Calculated properties

We ran r²SCAN+rVV10 on SnAgBaNaSe4 [I-4] and found that its cell volume per atom is 28.5 Å^3/atom.
In the lab, Ga2Se3 (Cc) shows a volume of 24.56 Å³/atom (diffraction). When Ga2Se3 [Cmc21] is calculated with MACE-MPA-0+D3(BJ) (machine-learned potential), the cell volume per atom is 23.2 Å^3/atom.
We ran rev-vdW-DF2 on Sb2Te3 [R-3m] and found that its cell volume per atom is 31.9 Å^3/atom.
Experiment gives SnFe3 (P63/mmc) a volume of 13.98 Å³/atom (diffraction). When SnFe3 [Pm-3m] is calculated with r2SCAN, the cell volume per atom is 14.0 Å^3/atom.
When MgCaTe2 [R-3m] is calculated with r²SCAN+rVV10, the cell volume per atom is 28.9 Å^3/atom.
We ran r2SCAN on Zr2NpCe3N6 [C2/m] and found that its cell volume per atom is 14.4 Å^3/atom.
We ran PBEsol on ordered Ga0.5Al0.5P0.5As0.5 [Pmm2] (biaxial ε_∥ = +2.25%, (100) plane) and found that its cell volume per atom is 22.2 Å^3/atom.
When Ta4PdCo2S12 [C2/m] is calculated with r²SCAN+rVV10, the cell volume per atom is 18.9 Å^3/atom.